Computed values

We ran r2SCAN on SrAu3In3 (space group Pmmn) and found that its density at 300 K is 10.17 g/cm³, its static bulk modulus is 72 GPa, its bulk modulus at 0 K is 71 GPa, its bulk modulus at 300 K is 66 GPa, its heat capacity at constant pressure at 300 K is 179.2 J/(mol K) and its specific heat at 300 K is 0.175 J/(g K).

Experimentally, Ag (Fm-3m) has a density of 10.5 g/cm³ (pure), a bulk modulus of 105 GPa (adiabatic) and a heat capacity of 25.2 J/(mol K) (298 K). We ran r2SCAN on Ag (space group Fm-3m) and found that its density at 300 K is 10.16 g/cm³, its static bulk modulus is 103 GPa, its bulk modulus at 0 K is 100 GPa, its bulk modulus at 300 K is 93 GPa, its heat capacity at constant pressure at 300 K is 25.8 J/(mol K) and its specific heat at 300 K is 0.239 J/(g K).

When CaCuO2 (P4/mmm) is measured, the bulk modulus is 96 GPa. When infinite-layer CaCuO₂ is calculated with r2SCAN, the density at 300 K is 4.76 g/cm³, the static bulk modulus is 127 GPa, the bulk modulus at 0 K is 123 GPa, the bulk modulus at 300 K is 119 GPa, the heat capacity at constant pressure at 300 K is 85.6 J/(mol K) and the specific heat at 300 K is 0.630 J/(g K).

In experiments on Sr3(PO4)2 (R-3m), the density is 4.53 g/cm³ (trigonal) and the bulk modulus is 89.5 GPa (powder, room-temperature synchrotron XRD in multianvil press to 20 GPa). We ran r2SCAN on alpha-Sr₃(PO₄)₂ and found that its density at 300 K is 4.44 g/cm³, its static bulk modulus is 96 GPa, its bulk modulus at 0 K is 92 GPa, its bulk modulus at 300 K is 88 GPa, its heat capacity at constant pressure at 300 K is 235 J/(mol K) and its specific heat at 300 K is 0.520 J/(g K).

We ran r2SCAN on Ca₄P₂O (space group I4/mmm, No. 139) and found that its density at 300 K is 2.57 g/cm³, its static bulk modulus is 67 GPa, its bulk modulus at 0 K is 65 GPa, its bulk modulus at 300 K is 63 GPa, its heat capacity at constant pressure at 300 K is 161.7 J/(mol K) and its specific heat at 300 K is 0.678 J/(g K).

In the lab, Sb2Se3 (Pnma) shows a density of 5.81 g/cm³ (orthorhombic), a bulk modulus of 30 GPa (powder, pressure-volume equation of state) and a heat capacity of 124.9 J/(mol K) (298.15 K). When orthorhombic Sb₂Se₃ (space group Pnma, No. 62) is calculated with r²SCAN+rVV10, the density at 300 K is 5.66 g/cm³, the static bulk modulus is 24 GPa, the bulk modulus at 0 K is 24 GPa, the bulk modulus at 300 K is 21 GPa, the heat capacity at constant pressure at 300 K is 122.0 J/(mol K) and the specific heat at 300 K is 0.254 J/(g K).

Experimentally, La2SnO2S3 (orthorhombic) has a density of 5.37 g/cm³ (single crystal, calculated from lattice parameters). We ran r2SCAN on La₂SnO₂S₃ (space group Pnma, No. 62) and found that its density at 300 K is 5.17 g/cm³, its static bulk modulus is 68 GPa, its bulk modulus at 0 K is 67 GPa, its bulk modulus at 300 K is 65 GPa, its heat capacity at constant pressure at 300 K is 180.8 J/(mol K) and its specific heat at 300 K is 0.344 J/(g K).

We ran r2SCAN on Ca₃Ta₂O₈ (space group C2/c, No. 15) and found that its density at 300 K is 5.49 g/cm³, its static bulk modulus is 109 GPa, its bulk modulus at 0 K is 106 GPa, its bulk modulus at 300 K is 104 GPa, its heat capacity at constant pressure at 300 K is 254 J/(mol K) and its specific heat at 300 K is 0.416 J/(g K).

Measurements on YSi2 (I41/amd) find a density of 4.39 g/cm³ (tetragonal, theoretical density). We ran r2SCAN on ThSi2-type YSi2 (space group I41/amd) and found that its density at 300 K is 4.11 g/cm³, its static bulk modulus is 87 GPa, its bulk modulus at 0 K is 88 GPa, its bulk modulus at 300 K is 88 GPa, its heat capacity at constant pressure at 300 K is 70.5 J/(mol K) and its specific heat at 300 K is 0.486 J/(g K).

In the lab, AlF3 (R-3c) shows a density of 3.1 g/cm³ (trigonal), a bulk modulus of 53.06 GPa (powder, 295 K, diamond-anvil X-ray diffraction) and a heat capacity of 75.1 J/(mol K) (298 K). We ran r2SCAN on rhombohedral AlF₃ and found that its density at 300 K is 3.17 g/cm³, its static bulk modulus is 38 GPa, its bulk modulus at 0 K is 36 GPa, its bulk modulus at 300 K is 35 GPa, its heat capacity at constant pressure at 300 K is 75.2 J/(mol K) and its specific heat at 300 K is 0.895 J/(g K).

We ran r2SCAN on Sr6CaHf(BO3)6 (space group R-3) and found that its density at 300 K is 4.40 g/cm³, its static bulk modulus is 68 GPa, its bulk modulus at 0 K is 63 GPa, its bulk modulus at 300 K is 58 GPa, its heat capacity at constant pressure at 300 K is 560 J/(mol K) and its specific heat at 300 K is 0.509 J/(g K).

In the lab, Cu3V2O8 (mcbirneyite, P-1) shows a density of 4.5 g/cm³ (calculated from X-ray cell). In the lab, Cu3V2O8 (P-1) shows a bulk modulus of 52 GPa (high-pressure synchrotron X-ray diffraction). We ran r2SCAN on Cu3V2O8 (space group P21/c) and found that its density at 300 K is 4.63 g/cm³, its static bulk modulus is 58 GPa, its bulk modulus at 0 K is 56 GPa, its bulk modulus at 300 K is 53 GPa, its heat capacity at constant pressure at 300 K is 244 J/(mol K) and its specific heat at 300 K is 0.581 J/(g K).

We ran r2SCAN on Ba₂CuO₃ (space group Immm, No. 71) and found that its density at 300 K is 6.19 g/cm³, its static bulk modulus is 91 GPa, its bulk modulus at 0 K is 89 GPa, its bulk modulus at 300 K is 86 GPa, its heat capacity at constant pressure at 300 K is 135.6 J/(mol K) and its specific heat at 300 K is 0.351 J/(g K).